* Ba2BiFeS5 in Pnma, orthorhombic: r2SCAN0 atomic volume 27 A^3/atom [measured: volume 26.52 Å³/atom (293 K, diffraction)]
* Ga2SbAs in I-42d, Tb on Ga's site, in the growth that favours it most: r2SCAN+rVV10 with HSE06 band edges formation energy with the Fermi level at midgap 2.38 eV
* Hf3Mo2C2N3 in R3m, rhombohedral, under 5 GPa: r2SCAN+SOC DOS within ~0.2 eV of E_F 0.354 states/eV per atom
* Te2O5 in P21, monoclinic, T = 300 K: r2SCAN meta-GGA cubic anharmonicity of the forces at classical thermal amplitudes as a percentage of the harmonic term 13, four-phonon share of heat-carrying phonon scattering in per cent 8, percentage of κ_lat carried by phonon coherences 3
* SrGaBS4 in P4/nbm, tetragonal: DFT (PBEsol) atomic volume 22 A^3/atom
* YVRh2Bi2 in Pmn21: r2SCAN meta-GGA m_e* 1.80 m_0
* Hf3NbCN2(100) surface in I4mm, tetragonal, d_slab = 9.0 Å: r2SCAN meta-GGA average nearest-neighbour interatomic distance 2.182 Å, z_max − z_min of the slab's atomic positions 6.973 Å, shortest interatomic distance 2.106 Å
* bcc Cr: revTPSS local spin moment on Cr 1.15 μB [measured: ordered moment 0.59 μB (bcc, for Cr, antiferromagnetic state)]
* RhPtAl in Pnma, orthorhombic: r2SCAN meta-GGA (remark: metallic, and in good metals electrons carry most of the heat) Pugh's ductility index (B/G) 2.58, P-wave velocity V_P 5.18 km s⁻¹, shear-wave speed c_s 2.62 km s⁻¹, average elastic wave velocity v_m 2.93 km s⁻¹, T_Debye 362 K, minimum lattice thermal conductivity 1.0 W/mK
* moganite (SiO2), arsenic at the silicon position (AsSi), Wyck. 8f, x/a = 0.17, y/b = 0.25, z/c = 0.15: r2SCAN with HSE06 band edges ε(1+/0) − E_v 4.23 eV, donor ionization energy (1+/0) 3.54 eV, acceptor ionization energy (0/1-) 4.53 eV, E_c − ε(0/1-) 3.24 eV
* Y7Rh20B14 in Fmmm: r2SCAN meta-GGA N(E_F) 0.35 per eV per atom
* FeSb2 in I4/mcm, tetragonal: r2SCAN meta-GGA optical reflectivity R at 450 nm 61 %, optical reflectivity R at 550 nm 62 %, optical reflectivity R at 633 nm 65 %, optical reflectivity R at 650 nm 65 %
* CaLa3In12 in P4/mmm, tetragonal: r2SCAN meta-GGA N(E_F) 0.58 per eV per atom
* La4Bi2N2Se in C2/m, monoclinic: r2SCAN+rVV10 ω_p 1.97 eV, Fermi velocity v_F (rms) 4.33 ×10⁵ m/s, product of electrical resistivity ρ and carrier mean free path λ 59.6 ×10⁻¹⁶ Ω m², lowest plasma frequency ω_p 0.72 eV, highest plasma frequency ω_p in any direction 2.49 eV, best-axis ρλ 39.6 ×10⁻¹⁶ Ω m²
* Cd3ZnS4 in P-43m, cubic, zinc vacancy defect (VZn): r2SCAN with HSE06 band edges (remark: further charges may be stable) ε(4+/2+) − E_v 0.08 eV, E_c − ε(4+/2+) 2.25 eV, ε(1-/2-) − E_v 1.16 eV, E_c − ε(1-/2-) 1.17 eV
* a-ZrO2 with a crystalline CdMo metal gate, with 7 O/nm² at the interface: r2SCAN meta-GGA (remark: a learned potential made the glass; this method failed its lab check) effective work function of the metal on the dielectric 4.424 eV
* Hg2CdSe2S in Cmc21, orthorhombic: r2SCAN + spin-orbit coupling (remark: The undoped crystal's own electrons and holes change the coefficient by 10 μV/K or more up to 10¹⁹ per cm³ at 300 K, up to 10¹⁹ at 600 K and up to 10²⁰ at 900 K, and the second set's often at heavier doping and lower temperature too. Those values, of which some even have their sign reversed, hang on the gap, and on giving electrons and holes the same relaxation time. r2SCAN usually makes a gap too narrow. HSE06 gives these bands a gap of 0.54 eV) Seebeck tensor component S_aa at room temperature without doping -132 μV K⁻¹, Seebeck tensor component S_aa at 600 K without doping -102 μV K⁻¹, Seebeck tensor component S_aa at 900 K without doping -92 μV K⁻¹, thermopower S (undoped, b direction, 300 K) -136 μV K⁻¹, thermopower S (undoped, b direction, 600 K) -103 μV K⁻¹, thermopower S (undoped, b direction, 900 K) -91 μV K⁻¹
* n = 2 Ruddlesden–Popper Sr3Ti2O7, lanthanum at the strontium position (LaSr), 4e (0, 0, 0.18), under optimal growth conditions for forming this defect: r2SCAN with HSE06 band edges (remark: Its formation energy is below zero at every Fermi level, so either the crystal takes up this defect in bulk, or a competing phase that would limit it isn't listed) formation energy with the Fermi level at midgap -1.93 eV
* LiUBr5 in C2/c, monoclinic: r2SCAN+U theoretical direct band gap 1.67 eV, bandgap calculated with spin–orbit coupling (SOC) 1.54 eV
* Mg2MnCr3S8 in R-3m: r2SCAN meta-GGA vibrational contribution to the free energy at 50 K 45 meV per atom, vibrational contribution to the free energy at 100 K 43 meV per atom, vibrational contribution to the free energy at 200 K 32 meV per atom, vibrational contribution to the free energy at 298 K 10 meV per atom, vibrational contribution to the free energy at 600 K -95 meV per atom, vibrational contribution to the free energy at 1000 K -293 meV per atom
* C12H24Al2F12N24Zn3 in R-3, rhombohedral: r2SCAN+rVV10 avg. Bader charge (Zn) 1.37 e, avg. Bader charge (Al) 2.63 e, avg. Bader charge (C) 1.39 e, avg. Bader charge (N) -1.09 e, avg. Bader charge (H) 0.43 e, avg. Bader charge (F) -0.86 e
* Cs2Tl3AgF12 in R-3m, rhombohedral: HSE06 hybrid DFT theoretical direct band gap 2.52 eV, bandgap calculated with spin–orbit coupling (SOC) 2.39 eV, theoretical direct band gap with SOC 2.39 eV
* CaMg4Ag in Pmma, orthorhombic: r2SCAN meta-GGA (remark: metallic, and in good metals electrons carry most of the heat) Pugh's ductility index (B/G) 1.99, P-wave velocity V_P 4.83 km s⁻¹, shear-wave speed c_s 2.65 km s⁻¹, average elastic wave velocity v_m 2.95 km s⁻¹, T_Debye 302 K, minimum lattice thermal conductivity 0.67 W/mK
* K3Y2ScS6 in C2/m, at 600 K: r2SCAN+rVV10 phonon frequency at 50% of cumulative κ_lat (grain size 100 nm) 71 cm-1, phonon frequency at 90% of cumulative κ_lat (grain size 100 nm) 156 cm-1